Calculated properties

| Compound | Space group | Case | Theory | Remark | Result | experiment |
|---|---|---|---|---|---|---|
| CrSe2 | R3m | - | r2SCAN+rVV10 | - | shear modulus μ 22.5 GPa; elastic modulus (E) 56.4 GPa; Poisson ratio (ν) 0.25; ρ_calc 5.75 g/cm3; inverse volume compressibility 30.7 GPa; elastic anisotropy (universal index) 3.4 | - |
| C8H9BrOS | No. 2 | - | HSE06 hybrid DFT | - | calculated Eg^dir 4.41 eV; calculated band gap with SOC 4.29 eV | - |
| Pr2BiO2 | No. 139 | - | r2SCAN meta-GGA | - | ε2^inter(3 eV) 1.8; ε2^inter(5 eV) 9.4 | - |
| TiV2Mo | No. 225 | (110) surface, 4.3 Å slab | PET-MAD-S 1.6 (machine-learned potential) | - | surface energy per unit area 2.53 J/m² | - |
| Ti6MoRu | I4/mmm | - | r2SCAN meta-GGA | - | plasma frequency ωp 3.87 eV; vF,rms 3.39 ×10⁵ m/s; ρ·λ 11.8 ×10⁻¹⁶ Ω m²; smallest principal plasma frequency 2.63 eV; plasma frequency along the direction where it is highest 4.36 eV; resistivity–mean free path product along the best axis 9.50 ×10⁻¹⁶ Ω m² | - |
| Ga2GeSe | No. 122 | substitutional N on the Ge site, under the most favorable growth conditions for the defect | r2SCAN with HSE06 band edges | - | formation energy E_f of the defect with charge +1 for a Fermi level at the top of the valence band 1.28 eV; formation energy E_f of the defect with charge -1 for a Fermi level at the top of the valence band 3.23 eV | - |
| Co2GeTa4Se12 | No. 12 | - | HSE06 hybrid DFT | - | calculated band gap with SOC 0.00 eV | - |
| SrGaCmO4 | No. 107 | - | r2SCAN shifted to the HSE06 gap | - | E_onset (direct absorption, α = 1/μm) 5.24 eV; calculated absorption onset relative to the band gap 0.29 eV; E_onset (direct absorption, α = 10/μm) 5.63 eV; 589 nm absorption coefficient due to k-conserving transitions 0.00 per μm; η_max of an ideal 0.5 μm thick solar cell (direct transitions only) 0.0 % | - |
| Sc2Ru4GaIn | No. 123 | - | PBEsol+DMFT | - | largest screened d-shell local moment in the paramagnetic phase 0.183 μ_B; largest instantaneous d-shell magnetic moment 1.475 μ_B; mass enhancement factor 1.208 | - |
| MgLa2GeO6 | No. 148 | substitutional Eu on the La site, 1 in every 6 substituted | DSH | doubtful | calculated largest Eg near the Fermi energy 6.949 eV | - |
| Pt2Ti9N8 | No. 166 | - | r2SCAN meta-GGA | - | ΔEf -1.75 eV per atom | - |
| beta-SeO2 | - | - | HSE06+D3 | - | atomic volume 14.1 Å^3/atom | SeO2 (P42/mbc): volume 14.58 Å³/atom (139 K, diffraction) |
| cubic In2Ge2O7 | - | (211) surface | r2SCAN meta-GGA | perhaps lowered by a distortion | surface energy per unit area 1.70 J/m² | - |
| YCoB4 | No. 139 | - | r2SCAN meta-GGA | - | bulk modulus K 203 GPa | - |
| Y2CH2 | No. 164 | electrons | r2SCAN+SOC | The undoped crystal's own electrons and holes change the coefficient by 10 μV/K or more up to 10²¹ per cm³ at 300 K, up to 10²¹ at 600 K and up to 10²¹ at 900 K, and the second set's often at heavier doping and lower temperature too. Those values hang on the overlap, and on giving electrons and holes the same relaxation time. r2SCAN can close a real gap. HSE06 gives these bands no gap | Seebeck coefficient S at T = 300 K and doping concentration 1e+18 cm⁻³ -28 uV/K; Seebeck coefficient S at T = 300 K and doping concentration 1e+19 cm⁻³ -28 uV/K; Seebeck coefficient S at T = 300 K and doping concentration 1e+20 cm⁻³ -30 uV/K; Seebeck coefficient S at T = 300 K and doping concentration 1e+21 cm⁻³ -31 uV/K | - |
| Bi3Ge6MoO18 | No. 143 | - | r2SCAN meta-GGA | - | ΔEf -1.62 eV per atom | - |
| BiSnSe | No. 8 | 119Sn Mössbauer spectrum | r2SCAN+rVV10 | - | average isomer shift relative to CaSnO3 or SnO2 3.22 mm/s | - |
| Ta2Mn3Ni | No. 166 | - | PBEsol+DMFT | - | largest screened d-shell local moment in the paramagnetic phase 0.299 μ_B; largest instantaneous d-shell magnetic moment 1.998 μ_B; mass enhancement factor 1.297 | - |
| Cs2CrPu2Se6 | No. 12 | - | r2SCAN+rVV10 | - | DOS at EF 0.62 per eV per atom | - |
| Fe2Co | No. 164 | biaxially strained by +2.4% in the (0001) plane | WC | - | density of electronic states g(E) within roughly 0.2 eV on either side of the Fermi level 0.675 states/eV per atom; ⟨vF⟩ 4.056 10⁵ m/s; spin polarization P close to the Fermi level -39.13 %; max. atomic spin moment ms 2.535 μ_B; magnetocrystalline anisotropy energy E_MCA (positive favors an easy axis) 0.043 meV per atom; MAE per unit volume (positive for easy-axis anisotropy) 0.610 MJ/m³ | - |
| Cd3MnTe4 | No. 25 | - | r2SCAN+rVV10 | - | net magnetic moment μ 0.00 μ_B/atom | - |
| V2B3 contact on ZnO(0001) | - | - | r2SCAN meta-GGA | - | energy per unit interface area 1.86 J/m² | - |
| Sr4ZnIn | P4/mmm | +2.4% uniaxial strain along [001], other dimensions held | HSE06 hybrid DFT | - | calculated VBM–CBM gap 0.00 eV | - |
| Rb3Np2PuS6 | No. 12 | - | r2SCAN+rVV10 | - | Np atomic magnetic moment μ(Np) 3.63 μ_B; Pu atomic magnetic moment μ(Pu) 4.81 μ_B | - |
| GaAs | - | As-on-Ga antisite defect next to substitutional Si on the Ga site | HSE06 hybrid DFT | - | net spin moment at charge +3 0 μ_B; net spin moment at charge +2 1 μ_B; net spin moment at charge +1 0 μ_B | - |
| MgPt(BO3)2 | No. 148 | 600 K | r2SCAN meta-GGA | - | median velocity of phonons carrying heat along the best-conducting direction 2.9 km/s; median relaxation time τ of the heat carriers in the direction of maximum thermal conductivity 9.7 ps | - |
| LaTiSn3 | No. 194 | - | r2SCAN meta-GGA | - | absorption cross section per unit volume of a small sphere in water from 400 to 700 nm 12 μm²/μm³; absorption cross section per unit volume of a small sphere in water from 700 to 1350 nm 4.1 μm²/μm³ | - |
| C6H6CuN5 | No. 59 | - | r2SCAN+rVV10 | - | calculated VBM–CBM gap 3.47 eV | - |
| HP3-SiS2 | - | Si monovacancy | r2SCAN with HSE06 band edges | further charges may be stable | unpaired electron number in the q = +2 state 0.00; unpaired electron number in the q = 0 state 0.00; unpaired electron number in the q = -1 state 1; unpaired electron number in the q = -2 state 0.00; unpaired electron number in the q = -3 state 1; unpaired electron number in the q = -4 state 0.00 | - |
| Ba2Sc2Se5 | No. 164 | - | r2SCAN meta-GGA | - | net magnetic moment μ 0.00 μ_B/atom | - |
| Rb5GaBr6 | C2/m | - | r2SCAN+rVV10 | - | average Bader charge of Rb 0.83 e; average Bader charge of Ga 0.67 e; average Bader charge of Br -0.81 e | - |
| CuBTeSe | No. 9 | - | r2SCAN meta-GGA | - | polycrystalline transverse sound velocity 2.856 km/s; ΘD (elastic) 352.8 K | - |